Q: What does PBEsol give for the (1 0 0) facet of orthorhombic FeSc$_{3}$C$_{4}$ [#71] (5.0 Å film)?
A: The magnetization M is 0.06 μ_B/atom.

Task: estimate the r2SCAN result for trigonal ordered Cd$_{0.5}$Zn$_{0.5}$Se$_{0.5}$S$_{0.5}$ [#156].
Answer: c$_{v}$ at 298 K 0.325 J/g·K

Task: estimate the HSE06 result for tetragonal PtCaSiGe$_{2}$ [#107] (+2.4% biaxial strain in the (110) plane).
Answer: lowest Γ-point phonon frequency excluding acoustic modes (imaginary reported as negative) 97.62 cm⁻¹

Task: estimate the r2SCAN result for tetragonal Pd$_{7}$V [#139].
Answer: average V Bader charge 1.32 e and average Pd Bader charge -0.19 e

Q: What does r2SCAN give for the (1 1 2) facet of orthorhombic CoMnP [#62]?
A: The vacuum work function is 4.42 eV.

Q: What does r2SCAN give for hexagonal Ga$_{5}$NiLu$_{3}$ [#189]?
A: The ω$_{p}$ is 3.05 eV, the root mean square (RMS) electron velocity on the Fermi surface is 5.15 ×10⁵ m/s, the interconnect figure of merit ρλ is 28.4 ×10⁻¹⁶ Ω m², the minimum plasma frequency is 3.02 eV, the ħω_p (max) is 3.10 eV and the ρ$_{0λ}$ along the best axis is 25.5 ×10⁻¹⁶ Ω m².

Q: What does r2SCAN give for orthorhombic GaV$_{5}$ [#65] (remark: metallic, and in good metals electrons carry most of the heat)?
A: The K/G is 1.99, the longitudinal elastic wave velocity (v$_{l}$) is 6.10 km s⁻¹, the shear wave velocity is 3.35 km s⁻¹, the average speed of sound is 3.73 km s⁻¹, the Θ$_{D}$ is 464 K and the lower limit of lattice thermal conductivity is 1.2 W m⁻¹ K⁻¹.

Task: estimate the LDA result for tetragonal Ta$_{4}$N$_{5}$ [#87].
Answer: bulk modulus K 330 GPa

Q: What does HSE06 give for GdAgTi2O6 [Cmc21]?
A: The calculated E$_{g}$ (direct) is 3.95 eV and the bandgap calculated with spin–orbit coupling (SOC) is 3.70 eV.

Q: What does r2SCAN give for monoclinic Ba$_{2}$B$_{2}$O$_{5}$ [#14]?
A: The 1D u$_{rms}$(Ba) at 0 K is 0.039 Å, the 1D u$_{rms}$(B) at 0 K is 0.056 Å and the 1D u$_{rms}$(O) at 0 K is 0.066 Å.

Q: What does r2SCAN give for orthorhombic Pr$_{3}$Li$_{4}$Ge$_{4}$ [#71]?
A: The plasma energy ħω_p along a is 3.3 eV, the plasma frequency along the b axis is 2.2 eV and the c-axis plasma frequency is 2.5 eV.

Q: What does HSE06 give for amorphous Si53La29Al18 oxide (remark: a learned potential made the glass)?
A: The calculated gap with tail states is 5.599 eV.

Task: estimate the r2SCAN with spin–orbit coupling result for free carriers (electrons) in tetragonal Bi$_{2}$Ba$_{4}$O [#139] (remark: The undoped crystal's own electrons and holes change the coefficient by 10 μV/K or more up to 10¹⁸ per cm³ at 600 K and up to 10¹⁹ at 900 K, and the second set's often at heavier doping and lower temperature too. Those values hang on the gap, and on giving electrons and holes the same relaxation time. r2SCAN usually makes a gap too narrow. HSE06 gives these bands a gap of 0.48 eV).
Answer: Seebeck coefficient (1e+18 cm⁻³ doping, 900 K) -49 μV K⁻¹, Seebeck coefficient (1e+19 cm⁻³ doping, 900 K) -236 μV K⁻¹, Seebeck coefficient (1e+20 cm⁻³ doping, 900 K) -145 μV K⁻¹ and Seebeck coefficient (1e+21 cm⁻³ doping, 900 K) -92 μV K⁻¹

Task: estimate the r2SCAN+rVV10 result for the TiN(001)–rutile-structured TiO$_{2}$(110) interface.
Answer: metal–substrate distance 2.06 Å

Task: estimate the r2SCAN result for tetragonal Pd$_{6}$MnW [#123].
Answer: bulk modulus K 194 GPa

Task: estimate the r2SCAN+D3(BJ)-ATM result for tetragonal Al$_{4}$Ir$_{6}$VTa [#139].
Answer: E$_{f}$ -0.92 eV per atom

Q: What does r2SCAN+rVV10 shifted to the HSE06 gap give for monoclinic LaNI [#12]?
A: The static refractive index n(0) is 2.52, the high-frequency dielectric constant is 6.33, the refractive index n (λ = 589 nm) is 2.75, the static electronic birefringence is 0.224, the birefringence at 589 nm is 0.378 and the lowest photon energy with direct absorption coefficient α$_{dir}$ ≥ 1 μm⁻¹ is 1.76 eV.

Q: What does PBEsol+D3 give for orthorhombic PNO$_{2}$F$_{6}$ [#65] (at 0.5 GPa) (remark: doubtful: it relaxed to a cell whose proportions differ from the given one's by over 8%)?
A: The lowest Γ-point phonon frequency excluding acoustic modes (imaginary reported as negative) is 28.34 cm⁻¹.

Q: What does r2SCAN+U+rVV10 give for triclinic Ta$_{2}$CoF$_{12}$ [#2]?
A: The layer exfoliation energy is 17.8 meV/Å², the E$_{exfol}$/atom is 28 meV/atom and the monolayer E$_{vac}$ − E$_{VBM}$ is 8.56 eV.

Q: What does r2SCAN+rVV10 give for C3H5AgOS2 [P21/c]?
A: The elastic stiffness constant C$_{44}$ is 7.3 GPa, the elastic stiffness constant C$_{55}$ is 7.4 GPa, the elastic stiffness constant C$_{66}$ is 8.5 GPa, the elastic stiffness constant C$_{15}$ is -0.1 GPa, the elastic stiffness constant C$_{25}$ is 1.8 GPa and the elastic stiffness constant C$_{35}$ is -1.4 GPa.

Q: What does r2SCAN give for orthorhombic CoBaC [#62]?
A: The E$_{f}$ is 0.04 eV per atom.

Q: What does HSE06 give for cubic PbBaO$_{3}$ [#221]?
A: The cell volume per atom is 15.6 Å³/atom.
Measurements on PbBaO3 (C2/m) find a volume of 15.47 Å³/atom (diffraction).

Q: What does rVV10 give for AlInSi2S6 [Cm] (-1.2% uniaxial strain along [100])?
A: The cell volume per atom is 21.5 Å³/atom.

Task: estimate the r2SCAN+rVV10 result for amorphous Al60Mg33Si7 oxide (remark: a learned potential made the glass; this method failed its lab check; its conductivities tend to be low).
Answer: thermal conductivity at 100 K from Allen-Feldman theory 0.579 W m⁻¹ K⁻¹, thermal conductivity at 150 K from Allen-Feldman theory 0.901 W m⁻¹ K⁻¹, thermal conductivity at 200 K from Allen-Feldman theory 1.14 W m⁻¹ K⁻¹, thermal conductivity at 250 K from Allen-Feldman theory 1.31 W m⁻¹ K⁻¹, thermal conductivity at 400 K from Allen-Feldman theory 1.58 W m⁻¹ K⁻¹ and thermal conductivity at 500 K from Allen-Feldman theory 1.67 W m⁻¹ K⁻¹

Task: estimate the r2SCAN with spin–orbit coupling result for tetragonal Au$_{2}$RhNi [#99].
Answer: magnetocrystalline anisotropy constant 1.12 MJ/m³, magnetic anisotropy energy (MAE) 0.21 meV per magnetic atom, magnetocrystalline anisotropy field μ₀H_A 8.0 T, κ (magnetic hardness) 3.38, theoretical (BH)_max 25 kJ/m³ and total spin magnetisation (μ₀M_spin) 0.35 T

Task: estimate the HSE06 result for orthorhombic Cd$_{2}$CuNaF$_{8}$ [#65].
Answer: calculated band-gap energy 3.26 eV

Q: What does PBEsol give for quaternary Heusler SnCoRhMn?
A: The cell volume per atom is 14.0 Å³/atom.

Q: What does r2SCAN give for monoclinic Nb$_{2}$SrO$_{6}$?
A: The cell volume per atom is 13.3 Å³/atom.
In experiments on it, the volume is 13.18 Å³/atom (diffraction).

Task: estimate the r2SCAN+U result for triclinic ZnCo(HPO$_{3}$)$_{2}$·5H$_{2}$O [#2].
Answer: G 11.1 GPa, elastic modulus 29.4 GPa, Poisson's ratio (μ) 0.32, mass density 2.32 g/cc, hydrostatic bulk modulus 26.3 GPa and A$_{U}$ 1.8

Task: estimate the PET-OMat-S (machine-learned potential) result for tetragonal TaFeO$_{4}$ [#119] (-2.4% biaxial strain in the (001) plane).
Answer: highest phonon frequency at q = 0 for the cell used in the calculation 946.8 cm⁻¹, strain energy per atom 12.72 meV/atom and mean in-plane stress (negative in compression) -6.612 GPa

Q: What does r2SCAN give for hexagonal IrNi$_{5}$ [#189]?
A: The R(450 nm) is 68 %, the R(550 nm) is 68 %, the R(633 nm) is 69 % and the R(650 nm) is 69 %.

Task: estimate the PBEsol result for rhombohedral ordered Cd$_{0.75}$Zn$_{0.25}$S [#166] (at 8 GPa).
Answer: E$_{onset}$ (α = 10 μm⁻¹) 2.803 eV, R at 589 nm 31.27 %, refractive index n (λ = 589 nm) 3.537, k at 589 nm 0.044, refractive index n (λ = 193 nm) 1.498 and k at 193 nm 2.258